We ran r2SCAN + spin-orbit coupling on CuScTe2 in #12 (remark: The undoped crystal's own electrons and holes change the coefficient by 10 μV/K or more up to 10¹⁸ per cm³ at 300 K, up to 10¹⁹ at 600 K and up to 10²⁰ at 900 K, and the second set's often at heavier doping and lower temperature too. Those values hang on the gap, and on giving electrons and holes the same relaxation time. r2SCAN usually makes a gap too narrow. HSE06 gives these bands a gap of 0.48 eV) and found that its undoped Seebeck coefficient at 300 K is 59 uV/K, its undoped Seebeck coefficient at 600 K is 53 uV/K and its undoped Seebeck coefficient at 900 K is 50 uV/K. When MoCl6 in #162 (under an applied pressure of 2 GPa) is calculated with PBE0, the computed band gap is 2.43 eV. When NpI4 in #15 is calculated with HSE06, the computed band gap is 1.53 eV. When ScPtIn4 in Cmcm is calculated with r2SCAN, the 3d-projected local density of states at the Fermi level per eV per scandium atom is 0.59, the 5d-projected local density of states at the Fermi level per eV per platinum atom is 0.10, the 5s-projected local density of states at the Fermi level per eV per indium atom is 0.031 and the 5p-projected local density of states at the Fermi level per eV per indium atom is 0.16. When Mo on ZnTe(110) is calculated with r2SCAN with HSE06 band edges (remark: this method failed a lab check: a barrier's change between two contacts on one III–V crystal; this method failed a lab check: a barrier's change between two nitrides or other such compounds on Si or Ge), the n-type Schottky barrier height is 0.97 eV and the p-type Schottky barrier height is 0.99 eV. We ran r2SCAN+rVV10 with HSE06 band edges on Al-site Mg in AuAlTe2 in #72 and found that its trap level E_t − E_v (0/−) is 0.05 eV and its trap depth E_c − E_t (0/−) is 1.35 eV. When the (001) Ir2Si surface in #62 (outermost layer Ir, subsurface Si) is calculated with r2SCAN, the γ_surf is 2.16 J/m^2. When Sr2ZnGe2OS6 in P-421m is calculated with r2SCAN, the computed smallest direct band-gap energy E_g,dir is 2.93 eV. In experiments on it, the band gap is 3.73 eV (tetragonal). We ran r2SCAN on a-HfO2-ZrO2-MgO (16 mol% ZrO2 and 15 mol% MgO, balance HfO2) (remark: a learned potential made the glass) and found that its low-frequency dielectric constant is 19.554. We ran r2SCAN on Y4Pt3Cu in #6 and found that its volume is 22.0 Å^3/atom. We ran r2SCAN+U shifted to the HSE06 gap on Li2PbVCl6 in #146 and found that its refractive index for 589 nm light polarised normal to the c axis is 1.93 and its refractive index at 589 nm for light polarized along c is 1.92. When C49H26 in #1 is calculated with r2SCAN+rVV10, the CBM effective mass is 3.90 m0. We ran PBEsol on TiNiCuAl in F-43m (-1% biaxial strain in the (001) plane) and found that its electronic density of states near the Fermi level (within about 0.2 eV) is 0.508 states/eV per atom, its mean carrier speed at the Fermi energy is 3.118 10⁵ m/s, its total energy per atom referenced to zero strain is 1.260 meV/atom and its ⟨σ_∥⟩ (tension positive) is -1.531 GPa. When NbTi5C6 in #164 (-1.5% strain applied along the [0001] axis) is calculated with HSE06, the volume is 10.1 Å^3/atom. We ran r2SCAN+rVV10 on P-6m2 NbN(10-10) on Fm-3m MgO(100) (remark: this method failed a lab check: work of separation) and found that its work of separation W_sep is 2.20 J/m^2. We ran PBEsol on CaHgI2 in #166 ((11-20) biaxial strain, ε_∥ = +4.5%, ε_⊥ = 0) and found that its computed band gap is 3.29 eV. We ran r2SCAN+rVV10 on LaIn3Te4 in #166 and found that its modulus of rigidity is 13.7 GPa, its Young's modulus E is 36.5 GPa, its Poisson coefficient is 0.33, its density is 6.25 g/cm^3, its bulk modulus −V(∂P/∂V) is 36.0 GPa and its universal anisotropy factor A_U is 0.90. We ran r2SCAN+rVV10 on ThO2(111) [Fm-3m] deposited on Al4C3(0001) [R-3m] and found that its work of separation W_sep is 0.66 J/m^2, its shortest nearest-neighbor distance across the interface is 1.93 angstrom and its interfacial dipole is -0.46 eV. When quadruple perovskite CaCu3Fe4O12 in #204 is calculated with r2SCAN, the Curie–Weiss temperature is -255 K. When C7H9N2NaO6 in P-1 is calculated with r2SCAN+rVV10, the elastic stiffness C11 is 33.9 GPa, the elastic stiffness C12 is 14.1 GPa, the elastic stiffness C13 is 13.3 GPa, the elastic stiffness C22 is 45.5 GPa, the elastic stiffness C23 is 20.8 GPa and the elastic stiffness C33 is 59.7 GPa. When Ba2BiTaS6 in #12 is calculated with r2SCAN and r2SCAN+rVV10 (remark: has imaginary modes), the ε_inf is 10.5, the optical refractive index is 3.24, the double refraction is 0.093, the sub-bandgap reflectance is 0.279, the electronic polarisability is 47.0 Å³ per formula unit and the largest ω_LO among the polar modes is 363 cm^-1. We ran r2SCAN+U on MnTa2O6 in P42/mnm and found that its magnetization M is 0.00 Bohr magnetons per atom. We ran MS-B86bl on zinc-blende SrO and found that its volume is 22.5 Å^3/atom. Measurements on SrO (Fm-3m) find a volume of 17.01 Å³/atom (diffraction). We ran HSE06 on EuCu11SiO4(PO4)3 in Cm and found that its computed band gap is 1.15 eV.